Simulation summary

tetragonal HfO2 (I4/m, #87) | PBE0 | calculated band-gap energy 7.09 eV [lab value: HfO2 (phase not stated): band gap = 5.8 eV (approximate value)]
CaMn6SiO12 (I41/acd) | hybrid DFT (HSE06) | calculated band-gap energy 2.19 eV
Cs3CuAgI (P4/mmm), 1 + 1 superlattice | LAK | calculated band-gap energy 0.19 eV
monoclinic InUI6 (C2/m, #12) | hybrid DFT (HSE06) | calculated band-gap energy 0.16 eV
orthorhombic AgGa2O3(OH) (Pmn21, #31) | hybrid DFT (HSE06) | calculated band-gap energy 2.86 eV
pyrite-type SiP2, on the r2SCAN structure | LAK | calculated band-gap energy 0.00 eV [lab value: SiP2 (phase not stated): band gap = 2.0 eV]
tetragonal LiCmOSe (P4/nmm, #129) | DFT (r2SCAN) | calculated band-gap energy 3.00 eV
orthorhombic BiMg30NiO32 (Pmmm, #47) | hybrid DFT (HSE06) | calculated band-gap energy 2.06 eV
trigonal SbSBr (P3m1, #156) | HSE06+D3(BJ) | calculated band-gap energy 1.81 eV [lab value: SbSBr (Pnma): band gap = 2.2 eV (single crystal, photoconductivity spectrum)]
orthorhombic SiO2 (Imma, #74) | hybrid DFT (HSE06) | calculated band-gap energy 7.27 eV [lab value: SiO2 (phase not stated): band gap = 9.0 eV (300 K)]
ReCu5AgBe3 (P4mm) | DFT (r2SCAN) | calculated band-gap energy 0.00 eV
Cs2NaScCl6 double perovskite, -2% biaxial strain in the (001) plane | DFT-PBEsol | calculated band-gap energy 3.93 eV
orthorhombic MgV2O2(BO3) (Pbam, #55) | hybrid DFT (HSE06) | calculated band-gap energy 1.25 eV
PtAu2Zn3 (P4/mmm) | SG4 | calculated band-gap energy 0.00 eV
orthorhombic BaCuScS3 (Cmcm, #63) | DFT (r2SCAN) | calculated band-gap energy 1.07 eV [lab value: band gap = 2.06 eV (powder, diffuse reflection spectroscopy)]
Ba4Hf3ZrO12 (P4/mmm) | hybrid DFT (HSE06) | calculated band-gap energy 4.85 eV
orthorhombic Na2GeS3 (Cmc21, #36) | DFT (r2SCAN) | calculated band-gap energy 2.91 eV
Ag2NiPdF6 (P-1) | r2SCAN+U | calculated band-gap energy 1.30 eV
triclinic Sr2CoTcO6 (P-1, #2) | hybrid DFT (HSE06) | calculated band-gap energy 1.38 eV
tetragonal CaAgMgF6 (P42nm, #102) | DFT (r2SCAN) | calculated band-gap energy 0.77 eV
trigonal ZnS (P3m1, #156), -1.6% biaxial strain in the (11-20) plane | GLLB-SC | calculated band-gap energy 3.70 eV [lab value: unstrained ZnS (phase not stated): band gap = 3.54 eV (bulk)]
tetragonal BaRhSi3 (I4mm, #107) | WC | calculated band-gap energy 0.00 eV
tetragonal HfGeO4 (I-4m2, #119) | hybrid DFT (HSE06) | calculated band-gap energy 4.80 eV
triclinic C12H10Cd2N16 (P-1, #2) | r2SCAN+rVV10 | calculated band-gap energy 1.75 eV
orthorhombic MgHfO3 (Pnma, #62) | hybrid DFT (HSE06) | calculated band-gap energy 6.09 eV
monoclinic Rb2NaPuO4 (P2/m, #10) | hybrid DFT (HSE06) | calculated band-gap energy 3.06 eV
GeSi4P5 (P42/m) | hybrid DFT (HSE06) | calculated band-gap energy 1.27 eV
monoclinic IrBiSb (P21/c, #14) | DFT (r2SCAN) (remark: doubtful: the gap is so narrow that the bands may be crossed or inverted) | calculated band-gap energy 0.07 eV
rhombohedral InAl3AsSb3 (R3m, #160) | PBE0 | calculated band-gap energy 1.60 eV
monoclinic NbCrMo4 (P2/m, #10) | DFT (r2SCAN) | calculated band-gap energy 0.00 eV
cubic MgLa3Ru (Pm-3m, #221), +1% biaxial strain in the (001) plane | hybrid DFT (HSE06) | calculated band-gap energy 0.00 eV
orthorhombic Ge2N2O (Cmc21, #36) | PBEsol+D3(BJ) | calculated band-gap energy 2.92 eV